Calculated properties

Within DFT-r2SCAN, Sc2SeS2 [No. 71] is found to have a high-frequency relative permittivity of 7.62, a phonon contribution to the static permittivity of 10.9, a n of 2.76, an optical anisotropy Δn of 0.217, a normal-incidence reflectance below the band gap of 0.219 and an electronic part of the polarisability (α_el) of 18.8 Å³ per formula unit.

TeO2 [No. 62] was studied in r2SCAN and r2SCAN+rVV10, where its high-frequency relative permittivity equals 5.25, its phonon contribution to the static permittivity equals 71.4, its n equals 2.29, its optical anisotropy Δn equals 0.588, its normal-incidence reflectance below the band gap equals 0.154 and its electronic part of the polarisability (α_el) equals 5.94 Å³ per formula unit. Experimentally, TeO2 (alpha, tetragonal paratellurite, P41212) has an electronic permittivity of 5.38 (single crystal, along c, 300 K, FT-IR reflectance). Experimentally, TeO2 (phase not stated) has a refractive index of 2.26 (at 633 nm, circularly polarised light). Experimentally, TeO2 (tellurite, Pbca) has a size of the birefringence of 0.35 (single crystal, at 671 nm).

Within DFT-HSE06, La4MgTi3O12 [No. 2] is found to have a high-frequency relative permittivity of 4.94, a n of 2.22, an optical anisotropy Δn of 0.064, a normal-incidence reflectance below the band gap of 0.144 and an electronic part of the polarisability (α_el) of 33.7 Å³ per formula unit.

Within DFT-r2SCAN, TiGeO4 [No. 47] is found to have a high-frequency relative permittivity of 5.48, a lowest optical phonon frequency at Γ of 20 cm-1, a highest Γ-point phonon frequency including LO–TO splitting of 847 cm-1 and a lowest polar transverse optical phonon frequency ω_TO of 20 cm-1.

Within DFT-HSE06, W2MoSe6 [No. 156] is found to have a high-frequency relative permittivity of 11.2, a n of 3.34, an optical anisotropy Δn of 1.425, a normal-incidence reflectance below the band gap of 0.291 and an electronic part of the polarisability (α_el) of 35.3 Å³ per formula unit.

Wadsley–Roth Nb12WO33 was studied in DFT-HSE06, where its high-frequency relative permittivity equals 4.65, its n equals 2.16, its optical anisotropy Δn equals 0.031, its normal-incidence reflectance below the band gap equals 0.134 and its electronic part of the polarisability (α_el) equals 83.6 Å³ per formula unit.

Eu(BH4)2 [No. 60] was studied in DFT-HSE06, where its high-frequency relative permittivity equals 2.93, its n equals 1.71, its optical anisotropy Δn equals 0.042, its normal-incidence reflectance below the band gap equals 0.069 and its electronic part of the polarisability (α_el) equals 9.82 Å³ per formula unit.

Within DFT-r2SCAN, LuBi2O4Cl [No. 123] is found to have a high-frequency relative permittivity of 5.10, a phonon contribution to the static permittivity of 18.1, a n of 2.26, an optical anisotropy Δn of 0.129, a normal-incidence reflectance below the band gap of 0.149 and an electronic part of the polarisability (α_el) of 18.1 Å³ per formula unit.

Within r2SCANh, KHI2 [No. 166] is found to have a high-frequency relative permittivity of 2.61, a lowest optical phonon frequency at Γ of 40 cm-1 and a highest Γ-point phonon frequency including LO–TO splitting of 1280 cm-1.

Within DFT-r2SCAN, CuTi2(PO4)3 [No. 167] (remark: has imaginary modes) is found to have a high-frequency relative permittivity of 4.70, a n of 2.17, an optical anisotropy Δn of 0.388, a normal-incidence reflectance below the band gap of 0.136, an electronic part of the polarisability (α_el) of 29.2 Å³ per formula unit and a highest polar LO phonon frequency of 1234 cm-1.

BeO [No. 136] was studied in DFT-r2SCAN, where its high-frequency relative permittivity equals 2.88, its phonon contribution to the static permittivity equals 3.90, its n equals 1.70, its optical anisotropy Δn equals 0.014, its normal-incidence reflectance below the band gap equals 0.067 and its electronic part of the polarisability (α_el) equals 1.31 Å³ per formula unit. Experimentally, BeO (alpha, P63mc) has an electronic permittivity of 3 (300 K, approximate). Experimentally, BeO (bromellite, P63mc) has a size of the birefringence of 0.015 (at 589 nm). Experimentally, BeO (hexagonal, P63mc) has a refractive index of 1.719 (293 K).

Within r2SCAN and r2SCAN+rVV10, Mg(NO3)2·2H2O [No. 14] is found to have a high-frequency relative permittivity of 2.36, a phonon contribution to the static permittivity of 2.50, a n of 1.53, an optical anisotropy Δn of 0.163, a normal-incidence reflectance below the band gap of 0.045 and an electronic part of the polarisability (α_el) of 10.5 Å³ per formula unit.